DFT results

Within SevenNet-l3i5+D3(BJ) (machine-learned potential), NaN3 in No. 166 is found to have a Voigt–Reuss–Hill shear modulus of 7.20 GPa, a Hill Young's modulus EH of 20.10 GPa, a c11 of 39.70 GPa, a c12 of 16.28 GPa, a c13 of 25.01 GPa and a c33 of 115.1 GPa.

In the lab, LiScS2 (R-3m) at ambient pressure shows a = 3.687 Å (powder diffraction). LiScS2 in No. 166 (at a pressure of 2 GPa) was studied in GGA-PBEsol, where its unit-cell parameter a equals 3.620 Å, its lattice constant c equals 17.77 Å, its D_calc equals 2.867 g/cm^3, its average distance from each atom to its closest neighbor equals 2.553 Å, its shortest bond length from Li to its first coordination sphere equals 2.579 Å and its distance from lithium to the furthest atom in its first coordination sphere equals 2.579 Å.

Within GGA-PBEsol, hexagonal La2O2S in No. 164 (at a pressure of 16 GPa) is found to have a bulk modulus of 175 GPa.

Within r²SCAN, L12 TiZn3 in No. 221 (treated as non-magnetic) is found to have a bulk modulus of 113 GPa.

Within PET-OMat-S (machine-learned potential), Cd2Al5 in No. 139 is found to have a ΔHf of 0.10 eV atom⁻¹.

Ni2Be2Si in No. 139 was studied in r²SCAN, where its ΔHf equals -0.38 eV atom⁻¹.

1T-NbSe2 in No. 164 (-3% (0001) biaxial strain, out-of-plane dimension fixed) was studied in GFN1-xTB (tight binding), where its lowest q = 0 optical phonon frequency ν_opt (minus sign if imaginary) equals 124.5 cm^-1.

When ZnAu (Pm-3m) is measured, the volume is 16.23 Å³/atom (diffraction). Within LDA, B2 ZnAu in Pm-3m is found to have a volume of 14.8 A^3/atom.

bismuthinite (Bi2S3) was studied in a fit to the RPA's screening (on r2SCAN's bands), where its inverse screening length equals 1.22 Å⁻¹.

Experimentally, CdO (Fm-3m) has a band gap of 0.8 eV (rock-salt, 298 K, indirect). B1 CdO was studied in r²SCAN (remark: doubtful: so small a gap may close between the k-points), where its calculated E_gap equals 0.06 eV.

Li2SiF6 in No. 146 was studied in r²SCAN, where its volume equals 9.9 A^3/atom.

Within GGA-PBEsol, Ga4P3As in P-4m2 is found to have a ΔHf of -0.37 eV atom⁻¹.

Within GGA-PBEsol, Sc2H3 in No. 224 is found to have a magnetic moment of 0.00 Bohr magnetons per atom.

Within GGA-PBE, AgAl in No. 156 (keeping the AgIn lattice) (remark: doubtful) is found to have a density of states N(E) averaged over approximately EF ± 0.2 eV of 0.376 states/eV per atom and an avg. Fermi velocity vF of 8.852 10⁵ m/s.

LaNi2SbO6 in No. 176 (compare: mixture) was studied in RPBE, where its GGA-RPBE atomic volume equals 14.04 A^3/atom, its RPBE enthalpy of formation ΔHf at 0 K equals -1.524 eV atom⁻¹ and its largest atomic magnetic moment calculated with the RPBE functional equals 1.53 μB.

Within r2SCAN+rVV10, HfNi4As2(001) surface in No. 136 (7.5-Å-thick slab) is found to have a density of states N(E) averaged over approximately EF ± 0.2 eV of 0.786 states/eV per atom.

Within r²SCAN, Cu3TiO4 in P-1 is found to have a site magnetic moment (max.) of 0.61 μB and a saturation magnetic polarisation Js of 0.00 T.

CoTiS2 in No. 164 was studied in r²SCAN, where its volume equals 15.8 A^3/atom.

Ca2Ti2P2H in No. 139 was studied in PBEsol with the coupling to phonons, where its γ equals 11.79 mJ/(mol K²).

RbHg2F3 in No. 123 was studied in HSE, where its calculated E_gap equals 1.74 eV.

Within RPBE, a sheet of Mo2SSe3 (+1% uniaxial strain along a shortest lattice vector) is found to have an energy relative to the unstrained structure of 0.895 meV atom⁻¹ and a uniaxial membrane stress (negative in compression) of 0.985 N/m.

Y2InCu3O6 in No. 12 was studied in GGA-PBEsol, where its D_calc equals 5.465 g/cm^3, its average distance from each atom to its closest neighbor equals 1.919 Å, its unit-cell parameter a equals 5.981 Å, its unit-cell parameter b equals 10.36 Å, its lattice constant c equals 6.025 Å and its lattice parameter β (conventional cell) equals 109.4 degrees.

Within r²SCAN, K2LiBi in No. 63 is found to have a magnetic moment of 0.00 Bohr magnetons per atom.

Within r²SCAN, Fe2GeSe5 in No. 5 is found to have a D_calc of 4.70 g/cm^3 and a cohesive energy (E_coh) of 3.53 eV atom⁻¹.

CaCu2Zn3 in No. 191 (wavelength: 555, thickness: 10) was studied in GGA-PBEsol, where its CIELAB b* equals 29, its chroma equals 29, its solar absorption efficiency of a flat surface equals 23 %, its visible light transmission (VLT) at 10 nm film thickness equals 48 %, its width of the hyperbolic energy window equals 0.00 eV and its reflectance difference between polarizations at 555 nm equals 9 points.

Within GGA-PBEsol, B1 ZrN (-3% (001) biaxial strain, out-of-plane dimension fixed) is found to have an average distance from each atom to its closest neighbor of 2.208 Å, a shortest bond length from Zr to its first coordination sphere of 2.208 Å and a distance from zirconium to the furthest atom in its first coordination sphere of 2.276 Å.

As measured, TiCl3 (R-3) has a volume of 24.04 Å³/atom (diffraction). alpha-TiCl3 in R-3 was studied in r2SCAN+rVV10, where its volume equals 23.4 A^3/atom.

Ba2Ge2Se5 in No. 62 was studied in r2SCAN+rVV10, where its ΔHf equals -1.31 eV atom⁻¹.

Experiment gives Zr (P63/mmc) at ambient pressure a volume of 23.28 Å³/atom (diffraction). Within r²SCAN, alpha-Zr in P63/mmc (at 2 GPa) is found to have a volume of 23.0 A^3/atom.

Within r2SCAN+rVV10, RbCoAlAs2 in No. 131 is found to have a magnetic moment of 0.00 Bohr magnetons per atom.

ordered Ga0.5Al0.5N in No. 156 was studied in GGA-PBEsol (remark: without LO-TO splitting), where its highest optical phonon frequency at Γ equals 700 cm^-1.

InScN2 in P-4m2 was studied in revPBE, where its Debye temperature derived from elastic moduli equals 393.1 K.